First-principles data

rVV10 predicts that 1T-hafnium diselenide (space group P-3m1) (-1.6% uniaxial strain along [1-100]) has a mean atomic volume of 25.5 Å^3/atom.

r2SCAN+U predicts that CdFe2SnO6 (space group Pbcm) has a mean atomic volume of 11.9 Å^3/atom.

r²SCAN gives BaC2 (space group C2/m) a mean atomic volume of 23.4 Å^3/atom.

HISS predicts that YHfTiIr2 (space group F222) has a mean atomic volume of 20.3 Å^3/atom.

r²SCAN predicts that Cs2ZrO(P2O7) (space group Pnma) has a mean atomic volume of 19.7 Å^3/atom.

MS0 predicts that V3AlC2 (space group P63/mmc) has a mean atomic volume of 10.9 Å^3/atom.

r2SCAN+rVV10 gives PdZrS2 (space group P3m1) a mean atomic volume of 19.3 Å^3/atom.

r2SCAN+rVV10 predicts that TiSn2As4 (space group R-3m) has a mean atomic volume of 21.5 Å^3/atom.

r2SCAN+SOC predicts that BaNi2P2 (space group I4/mmm) (at 4.5 GPa) has a mean atomic volume of 17.5 Å^3/atom.

WC predicts that lithium nitride (space group Pm-3m) (+1% uniaxial strain along [001]) has a mean atomic volume of 14.9 Å^3/atom. Experiment gives unstrained Li3N (P6/mmm) a volume of 11.36 Å³/atom (diffraction).

r²SCAN predicts that LiAlSi (space group Cmmm) has a mean atomic volume of 22.1 Å^3/atom. In the lab, LiAlSi (F-43m) shows a volume of 17.38 Å³/atom (diffraction).

HSE predicts that Fr2LuInI6 (space group Fm-3m) has a mean atomic volume of 50.8 Å^3/atom.

N12 predicts that Tl2SiCl6 (space group Fm-3m) has a mean atomic volume of 26.0 Å^3/atom.

r²SCAN gives PbSi6C (space group P-42m) a mean atomic volume of 18.9 Å^3/atom.

r2SCAN+U+rVV10 gives CsCo2PuCl8 (space group R32) a mean atomic volume of 28.1 Å^3/atom.

GGA-PBEsol predicts that Al6BiSbTe4 (space group P4/mmm) (1 + 1 superlattice) has a mean atomic volume of 24.2 Å^3/atom.

HSE predicts that scandium niobate (space group Cmc2_1) (+0.8% biaxial strain in the (001) plane) has a mean atomic volume of 12.8 Å^3/atom.

r2SCAN+rVV10 gives AgCuMgSnTe4 (space group I-4) a mean atomic volume of 31.2 Å^3/atom.

HSEsol+SOC gives CuBiOTe (space group P4/nmm) (-0.75% uniaxial strain along [100]) a mean atomic volume of 18.8 Å^3/atom.

r²SCAN gives LaPd5Sn3 (space group Cmcm) a mean atomic volume of 20.9 Å^3/atom.

r²SCAN predicts that Ti4NbNi (space group P4/mmm) has a mean atomic volume of 16.1 Å^3/atom.

r²SCAN predicts that Hf6IrN (space group P-1) has a mean atomic volume of 18.6 Å^3/atom.

PET-OMat-S (machine-learned potential) predicts that TiCo6Si5 (space group Cmmm) has a mean atomic volume of 11.2 Å^3/atom.

r²SCAN gives MgHf3Pt2 (space group Pmc21) a mean atomic volume of 20.0 Å^3/atom.

r²SCAN gives Ta4Co5 (space group I4/mmm) a mean atomic volume of 13.8 Å^3/atom.

r2SCAN+rVV10 predicts that C20H28CoN4O12 (space group P-1) has a mean atomic volume of 8.7 Å^3/atom.

r²SCAN gives Ni6Rh7 (space group R-3m) a mean atomic volume of 13.8 Å^3/atom.

r2SCAN+rVV10 gives Li3Ce3PaSe8 (space group R-3m) a mean atomic volume of 26.6 Å^3/atom.

PET-OMat-S (machine-learned potential) gives Cs3RbTe2 (space group P-4m2) (+1.5% biaxial strain in the (001) plane) a mean atomic volume of 60.2 Å^3/atom.

r²SCAN predicts that K3PmSm2O6 (space group C2/m) has a mean atomic volume of 17.2 Å^3/atom.

r²SCAN predicts that SrYNi2Ge4 (space group Amm2) has a mean atomic volume of 18.6 Å^3/atom.

r²SCAN predicts that La3Mg3Ir2Pt (space group P-62m) has a mean atomic volume of 22.7 Å^3/atom.